SevenNet-0 (machine-learned potential) gives Eu₂FHLi₂Te₂ in P4̄m2 (superlattice with a 1 + 1 repeat) a shear modulus (Hill average) of 19.84 GPa, a Young's modulus (Hill average) of 51.39 GPa, a highest zone-centre vibration of the computed cell of 808.1 cm⁻¹, a Poisson's ratio (Hill average) of 0.295, a longitudinal speed of sound in a polycrystal of 3.428 km/s and a transverse speed of sound in a polycrystal of 1.849 km/s. r2SCAN meta-GGA predicts that KNpO2(NO3)3 in C2/c has a net moment of 0.1 μB per atom. r2SCAN meta-GGA predicts that CuHPuSb in P3m1 has a volume of 18 Å³ per atom. r2SCAN+rVV10 predicts that As₆Cs₃PaU₂ in C2/m has an energy above hull of 42 meV/atom, a cohesive energy of 4.17 eV/atom, a density of 6.59 g/cm³ and a formation energy with spin-orbit coupling of -0.896 eV/atom. r2SCAN meta-GGA predicts that gadolinium pyrogermanate in P4₁2₁2 has a mean Bader charge (Gd) of 2.23 e, a mean Bader charge (Ge) of 2.47 e and a mean Bader charge (O) of -1.34 e. r2SCAN meta-GGA gives INpO₅ in Pna2₁ a calculated band gap of 1.8 eV. r2SCAN meta-GGA gives Pd2Pt2Cu in R-3m an absorption of a small sphere in water (400 to 700 nm) of 16 μm²/μm³ and an absorption of a small sphere in water (700 to 1350 nm) of 2.8 μm²/μm³. r2SCAN+rVV10 predicts that CoNb₂Se₆ in C2/m has a states at the Fermi level of 0.13 per eV per atom. r2SCAN+rVV10 and r2SCAN predicts that SSe₃Sr₄ in R3̄m has an electron Frohlich coupling of 1.71, an electron polaron binding of 49 meV, an electron polaron mass of 0.56 m_e, a hole Frohlich coupling of 2.16, a hole polaron binding of 63 meV and a hole polaron mass of 1.1 m_e. r2SCAN meta-GGA gives bcc chromium a volume of 13 Å³ per atom. Experiment gives it a volume of 11.99 Å³/atom (diffraction). r2SCAN+rVV10 with HSE06 band edges gives N on Te's site in NiAs-type MgTe in P63/mmc (in the growth that favours it most) (remark: further charges may be stable) a formation energy with Fermi level at valence band top (charge +1) of 2.94 eV, a formation energy with Fermi level at valence band top (charge 0) of 2.58 eV and a formation energy with Fermi level at valence band top (charge -1) of 2.86 eV. PET-OMat-S (machine-learned potential) predicts that MoSiV in Pnma has an energy of formation of -0.4 eV per atom. r2SCAN meta-GGA predicts that barium tetragermanate in P321 has an elastic constant (C11) of 156 GPa, an elastic constant (C12) of 68.8 GPa, an elastic constant (C13) of 65.1 GPa, an elastic constant (C33) of 183 GPa, an elastic constant (C44) of 52.2 GPa and an elastic constant (C14) of 3.8 GPa. r2SCAN meta-GGA gives NbPbTa in P4/nmm a volume of 21 Å³ per atom. HSE06 hybrid DFT gives AlSnV₄ in I422 an energy of formation of 0.1 eV per atom. r2SCAN + spin-orbit coupling gives FeMn₆Ru in Cmmm a spin magnetisation of 1.03 T. r2SCAN+rVV10 gives C₄H₃BrClN₃ in P2₁/c a hole mass (along b) of 2.3 m_e, a hole mass (at 23° from a) of 4.7 m_e and a hole mass (along [101]) of 12 m_e. r2SCAN meta-GGA predicts that a C-on-N substitution in w-aluminum nitride has a transition level above valence band (+1/0) of 0.24 eV and a transition level above valence band (0/-1) of 1.22 eV. r2SCAN meta-GGA gives Au₂GaMg₅ in Pbam a unscreened plasma energy of free electrons of 5.15 eV, a least unscreened plasma energy over polarisations of 4.77 eV, a lowest plasmon of 11.82 eV, a plasmonic quality −ε1/ε2 at 633 nm of 1.2, a sunlight absorbed by an opaque piece of 20 % and a daylight through a 10 nm film of 19 %. r2SCAN meta-GGA gives samarium chromite in Pnma (remark: in its own antiferromagnetic order; 4f moments left out) a net moment of 0.0 μB per atom. r2SCAN + spin-orbit coupling gives holes in Cu₃NbSTe₃ in R3m (remark: The undoped crystal's own electrons and holes change the coefficient by 10 μV/K or more up to 10¹⁸ per cm³ at 900 K, and the second set's often at heavier doping and lower temperature too. Those values hang on the gap, and on giving electrons and holes the same relaxation time. r2SCAN usually makes a gap too narrow. HSE06 gives these bands a gap of 1.39 eV) a Seebeck coefficient at 300 K (doping 1e+18 per cm³) of 385 μV/K, a Seebeck coefficient at 300 K (doping 1e+19 per cm³) of 196 μV/K, a Seebeck coefficient at 300 K (doping 1e+20 per cm³) of 63 μV/K and a Seebeck coefficient at 300 K (doping 1e+21 per cm³) of 48 μV/K. r2SCAN+U gives Ba₂CuF₁₄Fe₂ in C2/c (remark: elastically unstable) an elastic constant (C11) of 82.3 GPa, an elastic constant (C12) of 26.3 GPa, an elastic constant (C13) of 16.3 GPa, an elastic constant (C22) of 60.4 GPa, an elastic constant (C23) of 25.6 GPa and an elastic constant (C33) of 56.2 GPa. G0W0+BSE predicts that NaH₃N₃C₃O₃Cl in R3m (under biaxial strain of -1.5% in the (0001) plane) has a binding energy of the lowest direct exciton of 3.642 eV, an energy of the lowest bright exciton of 7.431 eV and a refractive index at 589 nm with excitons of 1.558. r2SCAN meta-GGA predicts that CaCu₃Ga₂O₁₂Sb₂ in Pn3̄ has a net moment of 0.1 μB per atom.